Calculated properties

2H-gallium phosphide, (11-20) biaxial strain, ε = +1%
functional: LDA
volume: 20 Å³ per atom
observed: unstrained GaP (F-43m): volume 20.24 Å³/atom (diffraction)

Al4Mg8Ba (I4/mmm)
functional: r²SCAN
bulk modulus: 46 GPa

SnZnAg2STe3 (Cm), (001) biaxial strain, ε = -1%
functional: PET-MAD-S 1.6+D3(BJ) (machine-learned potential)
volume: 29 Å³ per atom

NaCN4H3O (Pmma), sheet, 1 layer
functional: rev-vdW-DF2
remark: doubtful
hole mass (harmonic mean over directions): 1.990 m_e